Simulation summary

Y5In2O2 (Imma); r²SCAN+rVV10; shear modulus: 36 GPa; Young's modulus: 93 GPa
Y$_{2}$(CN$_{2}$)$_{3}$ (#12), native N interstitial; r²SCAN with HSE06 band edges (remark: further charges may be stable); transition level above valence band (-1/-3): 2.95 eV; transition level below conduction band (-1/-3): 0.62 eV
FeCrO$_{3}$ (#62); r²SCAN+U; largest atomic moment: 3.70 μB; magnetisation: 0.00 T; lead of parallel spins over the best other order: -152 meV per magnetic atom
Hf$_{2}$FeNiBi$_{2}$ (#122), at 300 K; DFT-r2SCAN; cubic forces at classical thermal displacements percent of harmonic: 12; four phonon percent of heat carrying phonons scattering: 4; tunnelling percent of conductivity: 2
Sr2TiTaO6 (P4/mmm); DFT-HSE06; calculated band gap: 0.00 eV
CsHS (#11), +0.5% biaxial strain in the (010) plane; DFT-PBEsol; calculated smallest direct gap: 3.096 eV
HfSSe, 2D form, two layers, turned 180°, Se over S; rev-vdW-DF2; binding energy of the two layers: 0.196 J/m²
Mg$_{4}$Pt$_{2}$GaSn (#187); DFT-PBEsol; formation energy: -0.60 eV per atom
KNbS$_{2}$ (#194), at 600 K; DFT-r2SCAN; median speed (heat carriers along the worst direction): 1.9 km/s; median lifetime (heat carriers along the worst direction): 6.7 ps
ordered W$_{0.5}$Mo$_{0.5}$Se$_{2}$ (#187), substitutional Nb impurity at the Mo site, in the growth that favours it most; r²SCAN+rVV10 with HSE06 band edges; formation energy with Fermi level at valence band top (charge 0): 0.29 eV; formation energy with Fermi level at valence band top (charge -1): 0.38 eV
Mn3FeSi4 (R3), (11-20) surface, ending in half a plane of Si over Si and FeSi; DFT-r2SCAN; work function: 4.76 eV
LaIrPO (#129); DFT-r2SCAN; plasma frequency: 3.31 eV; rms Fermi velocity: 5.32 ×10⁵ m/s; resistivity times mean free path: 24.1 ×10⁻¹⁶ Ω m²; lowest plasma frequency: 0.66 eV; highest plasma frequency: 4.02 eV; resistivity times mean free path along best axis: 16.4 ×10⁻¹⁶ Ω m²
ordered Ta$_{0.5}$Nb$_{0.5}$C (#160); DFT-r2SCAN; volume: 11.4 Å³ per atom
CaZrO$_{3}$/CaHfO$_{3}$, coherently strained to (001)-oriented CaZrO$_{3}$; a dielectric-dependent hybrid with spin–orbit coupling (remark: this method failed a lab check: barrier for electrons); electron barrier from the first layer into the second: 0.571 eV
Pb3S2Te (C2/c), Ag substituting for Pb (site 1 of 2), 1 in 18; DFT-HSE06 (remark: doubtful); substitution energy: 1.34 eV
SrAg$_{3}$Ni$_{4}$O$_{12}$ (#204); DFT-HSE06; sizes of the largest moments within atomic spheres (Ni): 1.08 μB; sizes of the largest moments within atomic spheres (O): 0.12 μB
Sc$_{2}$HfFe (#63); DFT-r2SCAN; states at the Fermi level: 0.83 per eV per atom
MgInGa6 (Pmm2); DFT-r2SCAN; mean Bader charge (Mg): 1.50 e; mean Bader charge (In): 0.23 e; mean Bader charge (Ga): -0.29 e
V$_{12}$PdGa$_{3}$ (#47); DFT-r2SCAN; calculated band gap: 0.00 eV
Ca$_{2}$SiS$_{4}$ (#4); DFT-r2SCAN; calculated least direct gap slope with log volume: 1.50 eV; hydrostatic bulk modulus: 43.0 GPa
Mg3(AsO4)2 (Cmce); DFT-r2SCAN; energy above hull: 6 meV/atom; cohesive energy: 4.81 eV/atom; density: 4.18 g/cm³
SrMgFe$_{2}$ (#139); DFT-r2SCAN; formation energy: 0.72 eV per atom
BeBrCl (#46); r²SCAN+rVV10; mean electron effective mass: 0.61 electron masses
Pb$_{3}$SnS$_{4}$ (#65), at 4.5 GPa; DFT-r2SCAN; volume: 24.4 Å³ per atom
MgNi$_{2}$O$_{3}$ (#164); DFT-HSE06; sizes of the largest moments within atomic spheres (Ni): 1.69 μB; sizes of the largest moments within atomic spheres (O): 0.12 μB
BiOF (#62); DFT-r2SCAN; field gradient Vzz (Bi): -49.1 ×10²¹ V/m²; field gradient's asymmetry (Bi): 0.79; quadrupole coupling size (Bi): 501 MHz; highest NQR line (Bi): 79.2 MHz; field gradient Vzz (O): -4.61 ×10²¹ V/m²; field gradient's asymmetry (O): 0.09
monoclinic ZrO2 (P21/c), Cl on O's site next to Ga on Zr's site; DFT-HSE06; transition level above valence band (0/-2): 4.99 eV; transition level below conduction band (0/-2): 0.22 eV
fergusonite LaNbO$_{4}$; DFT (LDA); lattice constant a: 7.158 Å; lattice constant b: 11.266 Å; lattice constant c: 5.101 Å; cell angle β: 129.74 degrees [measured: a = 7.358, b = 11.538, c = 5.213 Å (single crystal, single-crystal X-ray diffraction, on the paper's own axes)]
GaSb$_{3}$As$_{4}$ (#164); HSE12s; volume: 23.2 Å³ per atom
Nb$_{12}$Ge$_{3}$As (#47); DFT-r2SCAN; volume: 17.0 Å³ per atom
orthorhombic perovskite YScO$_{3}$; DFT-r2SCAN; bulk modulus: 178 GPa
NbAlCo (P63/mmc), on the lattice of NbRuCo; HSE12; spin polarisation near the Fermi level: -35.45 %; largest spin moment on one atom: 1.836 μB